Task: estimate the GW (G0W0@PBE) result for B1 FNa (+2% uniaxial strain along [111]).
Answer: calculated direct band gap 10.47 eV
Measurements on unstrained FNa (Fm-3m) find a band gap of 11.5 eV.

Q: What does B3LYP give for antifluorite Mg2Si (-0.8% uniaxial strain along [111])?
A: The calculated direct band gap is 3.071 eV.
Experimentally, unstrained Mg2Si (Fm-3m) has a smallest direct gap of 2.17 eV.

Task: estimate the PBE result for BeH2 [P42/mnm, no. 136].
Answer: calculated direct band gap 4.472 eV

Task: estimate the optB88-vdW result for vacancy-ordered double perovskite Cl6Cs2Zr.
Answer: calculated direct band gap 3.631 eV
As measured, Cl6Cs2Zr (Fm-3m) has an optical gap of 4.77 eV (nanostructure, UV-visible absorption onset).

Task: estimate the GW (G0W0@PBEsol) result for w-BN [P63mc, no. 186].
Answer: calculated direct band gap 10.26 eV
When BN (hexagonal (h-BN), P63/mmc) is measured, the smallest direct gap is 6.4 eV (film, 300 K, photocurrent spectroscopy).

Q: What does LDA give for tetragonal O3PbTi (-2.4% biaxial strain in the (001) plane)?
A: The calculated direct band gap is 2.582 eV.

Q: What does GLLB-SC give for GaHSnSr [P3m1, no. 156] (+4.5% uniaxial strain along [0001], other dimensions held)?
A: The calculated direct band gap is 0.785 eV.

Task: estimate the HSE03 result for Si5Sn [P31m, no. 157].
Answer: calculated direct band gap 0.879 eV

Q: What does PBE0@PBE give for YSF [R-3m]?
A: The calculated direct band gap is 5.483 eV.

Q: What does PBEsol give for MgO (at 1.5 GPa)?
A: The calculated direct band gap is 4.725 eV.
As measured, MgO (magnesia, Fm-3m) at ambient pressure has a band gap of 7.8 eV.

Task: estimate the r2SCAN+rVV10 result for Ga2LaO6Sc [I-42m, no. 121].
Answer: calculated direct band gap 3.590 eV

Task: estimate the LDA result for delafossite LaCuO2 [R-3m].
Answer: calculated direct band gap 2.381 eV

Q: What does PBE0@PBE give for Ge7Si6Sn [R3, no. 146]?
A: The calculated direct band gap is 2.641 eV.

Q: What does mBJ give for AlN3Sc2 [Immm, no. 71]?
A: The calculated direct band gap is 2.532 eV.

Q: What does PBEsol give for Ga3AlIn2N6 [P31m] (-1.5% uniaxial strain along [1-100])?
A: The calculated direct band gap is 1.180 eV.

Q: What does r2SCAN+D4 give for AlB2N3 [Imm2, no. 44]?
A: The calculated direct band gap is 3.844 eV.